Computed values

Task: estimate the DFT (PBEsol) result for tetragonal USiS in P4/nmm, tetragonal ((001) in-plane biaxial strain of +2.4%).
Answer: electronic DOS in a window of about ±0.2 eV centered on the Fermi energy 1.660 states/eV per atom, spin polarisation of the electronic states near the Fermi level 71.37 %, maximum local spin moment 1.476 Bohr magnetons, strain energy per atom 21.51 meV/atom and mean biaxial stress (tension positive) 7.369 GPa

Task: estimate the DFT-LDA result for rhombohedral Zn<sub>4</sub>CdTe<sub>5</sub> in R-3m, rhombohedral (remark: doubtful).
Answer: electronic DOS in a window of about ±0.2 eV centered on the Fermi energy 0.429 states/eV per atom

Q: What does DFT-LDA give for rocksalt ZrN in Fm-3m, cubic?
A: The electronic DOS in a window of about ±0.2 eV centered on the Fermi energy is 0.322 states/eV per atom, the ⟨v<sub>F</sub>⟩ is 10.45 10⁵ m/s, the orientationally averaged unscreened plasma frequency is 8.989 eV and the directionally averaged resistivity–mean free path product is 6.548 10⁻¹⁶ Ω m².
As measured, ZrN (Fm-3m) has a plasma energy of 8.08 eV (film, Drude-Lorentz fit to a published dielectric function).

Task: estimate the AM05 result for cubic PdMoTiHf in F-43m, cubic (at the lattice parameters of HfTiMoCu).
Answer: electronic DOS in a window of about ±0.2 eV centered on the Fermi energy 0.437 states/eV per atom and ⟨v<sub>F</sub>⟩ 3.977 10⁵ m/s

Q: What does WC give for tetragonal Fe<sub>4</sub>CoPd in P4/mmm, tetragonal?
A: The electronic DOS in a window of about ±0.2 eV centered on the Fermi energy is 0.786 states/eV per atom, the spin polarisation of the electronic states near the Fermi level is -61.51 % and the maximum local spin moment is 2.774 Bohr magnetons.

Q: What does GAM give for Mn3Co4Al in Cmmm (+2.25% biaxial strain in the (001) plane)?
A: The electronic DOS in a window of about ±0.2 eV centered on the Fermi energy is 1.139 states/eV per atom, the spin polarisation of the electronic states near the Fermi level is -17.01 % and the maximum local spin moment is 3.102 Bohr magnetons.

Task: estimate the DFT-LDA result for tetragonal Mn<sub>8</sub>Ge in I4/mmm, tetragonal ((001) in-plane biaxial strain of +0.8%).
Answer: electronic DOS in a window of about ±0.2 eV centered on the Fermi energy 1.230 states/eV per atom

Task: estimate the optB86b-vdW result for orthorhombic Zr<sub>3</sub>HfC<sub>2</sub>N<sub>2</sub> in Pmmm, orthorhombic (at the lattice parameters of HfTi<sub>3</sub>C<sub>2</sub>N<sub>2</sub>).
Answer: electronic DOS in a window of about ±0.2 eV centered on the Fermi energy 0.228 states/eV per atom

Q: What does N12 give for cubic KP<sub>6</sub> in Pm-3m, cubic (remark: doubtful)?
A: The electronic DOS in a window of about ±0.2 eV centered on the Fermi energy is 0.410 states/eV per atom.

Task: estimate the AM05 result for tetragonal Au<sub>2</sub>Nb<sub>3</sub> in I4/mmm, tetragonal (under uniaxial strain of +3% in the [001] direction).
Answer: electronic DOS in a window of about ±0.2 eV centered on the Fermi energy 0.723 states/eV per atom

Task: estimate the r2SCAN meta-GGA result for tetragonal Hf<sub>2</sub>Ge in I4/mcm, tetragonal (under uniaxial strain of +0.5% in the [001] direction) (remark: doubtful).
Answer: electronic DOS in a window of about ±0.2 eV centered on the Fermi energy 0.363 states/eV per atom

Task: estimate the DFT (PBEsol) result for rhombohedral V<sub>2</sub>S<sub>3</sub> in R-3c, rhombohedral (P = 2 GPa).
Answer: electronic DOS in a window of about ±0.2 eV centered on the Fermi energy 0.462 states/eV per atom

Task: estimate the DFT-LDA result for hexagonal Zr<sub>4</sub>GeCdC<sub>2</sub> in P-6m2, hexagonal.
Answer: electronic DOS in a window of about ±0.2 eV centered on the Fermi energy 0.530 states/eV per atom

Q: What does r2SCAN meta-GGA give for hexagonal Zr<sub>2</sub>Hf in P6/mmm, hexagonal ((0001) in-plane biaxial strain of -1%)?
A: The electronic DOS in a window of about ±0.2 eV centered on the Fermi energy is 0.680 states/eV per atom, the ⟨v<sub>F</sub>⟩ is 4.021 10⁵ m/s, the strain energy per atom is 3.452 meV/atom and the mean biaxial stress (tension positive) is -2.478 GPa.

Q: What does DFT (PBEsol) give for cubic W<sub>3</sub>P in Pm-3n, cubic?
A: The electronic DOS in a window of about ±0.2 eV centered on the Fermi energy is 0.553 states/eV per atom.

Q: What does DFT-LDA give for rhombohedral SnGe<sub>4</sub> in R3m, rhombohedral (P = 3 GPa)?
A: The electronic DOS in a window of about ±0.2 eV centered on the Fermi energy is 0.035 states/eV per atom.

Q: What does r2SCAN+D3(BJ)+SOC give for tetragonal Mo<sub>3</sub>W<sub>2</sub> in I4/mmm, tetragonal?
A: The electronic DOS in a window of about ±0.2 eV centered on the Fermi energy is 0.477 states/eV per atom.

Task: estimate the r2SCAN-L result for tetragonal Pd<sub>8</sub>Hf in I4/mmm, tetragonal (ε = +3% along [001], all other strain components zero).
Answer: electronic DOS in a window of about ±0.2 eV centered on the Fermi energy 0.966 states/eV per atom

Q: What does rev-vdW-DF2 give for a (001) slab of Co<sub>2</sub>Zr<sub>2</sub>Sc<sub>3</sub> (thickness ≈ 15 Å, indices referred to the ordered cell, Lu substituted for the outermost Sc)?
A: The electronic DOS in a window of about ±0.2 eV centered on the Fermi energy is 1.271 states/eV per atom.

Q: What does r2SCAN+SOC give for orthorhombic TaHf<sub>2</sub>C<sub>2</sub>N in Imm2, orthorhombic?
A: The electronic DOS in a window of about ±0.2 eV centered on the Fermi energy is 0.256 states/eV per atom.

Task: estimate the DFT (PBEsol) result for orthorhombic Au<sub>2</sub>WNb in Pmmm, orthorhombic.
Answer: electronic DOS in a window of about ±0.2 eV centered on the Fermi energy 0.860 states/eV per atom, ⟨v<sub>F</sub>⟩ 4.489 10⁵ m/s, Voigt–Reuss–Hill shear modulus 79.51 GPa, Hill-averaged Young's modulus 214.0 GPa, orientationally averaged unscreened plasma frequency 6.449 eV and directionally averaged resistivity–mean free path product 7.096 10⁻¹⁶ Ω m²

Task: estimate the HSE06 hybrid DFT result for tetragonal SnNiCo<sub>2</sub> in P4/mmm, tetragonal.
Answer: electronic DOS in a window of about ±0.2 eV centered on the Fermi energy 0.296 states/eV per atom, spin polarisation of the electronic states near the Fermi level 11.26 %, C11 163.8 GPa, C12 179.8 GPa, C13 76.90 GPa and C33 237.2 GPa

Q: What does SCAN give for NiAs-type AlAs in P63/mmc (+1% uniaxial strain along [0001])?
A: The electronic DOS in a window of about ±0.2 eV centered on the Fermi energy is 0.173 states/eV per atom, the ⟨v<sub>F</sub>⟩ is 7.065 10⁵ m/s, the strain energy per atom is 1.010 meV/atom and the uniaxial normal stress (compression negative) is 1.369 GPa.

Q: What does AM05 give for θ-Ni<sub>2</sub>Si in P6<sub>3</sub>/mmc, hexagonal?
A: The electronic DOS in a window of about ±0.2 eV centered on the Fermi energy is 0.571 states/eV per atom.